{"formula": "AlNi3 (Pm-3m, 4 atoms per cell)", "source": "measured", "conventional cell volume": "45.42 Å³, or 11.36 Å³ per atom"}
{"formula": "NpPS4 (I41/acd, 96 atoms per cell, 296 K, diffraction)", "source": "measured", "conventional cell volume": "2267 Å³, or 23.61 Å³ per atom"}
{"formula": "Nb3Sb (Pm-3n, 8 atoms per cell, powder)", "source": "measured", "conventional cell volume": "145.5 Å³, or 18.19 Å³ per atom"}
{"formula": "C12H7NO3 (P-1, 46 atoms per cell, 293 K, diffraction)", "source": "measured", "conventional cell volume": "469.3 Å³, or 10.20 Å³ per atom"}
{"formula": "SrAg2Ge2 (I4/mmm, Z = 2, diffraction)", "source": "measured", "conventional cell volume": "214.9 Å³, or 21.49 Å³ per atom"}
{"formula": "Mg3Gd (β1 fcc, Fm-3m, 16 atoms per cell, precipitate in Mg alloy)", "source": "measured", "conventional cell volume": "389 Å³, or 24.31 Å³ per atom"}
{"formula": "ZnO (wurtzite, P63mc, Z = 2, 300 K)", "source": "measured", "conventional cell volume": "47.61 Å³, or 11.90 Å³ per atom"}
{"formula": "SrGeP2O8 (C2/c, 48 atoms per cell, 293 K, diffraction)", "source": "measured", "conventional cell volume": "584.2 Å³, or 12.17 Å³ per atom"}
{"formula": "SrTl (cP2, Pm-3m, 2 atoms per cell)", "source": "measured", "conventional cell volume": "65.45 Å³, or 32.73 Å³ per atom"}
{"formula": "Li2PS3 (P321, 36 atoms per cell, 298 K, diffraction)", "source": "measured", "conventional cell volume": "631.1 Å³, or 17.53 Å³ per atom"}
{"formula": "C12H2AgBr2N4 (P-1, 42 atoms per cell, 110 K, diffraction)", "source": "measured", "conventional cell volume": "575 Å³, or 13.69 Å³ per atom"}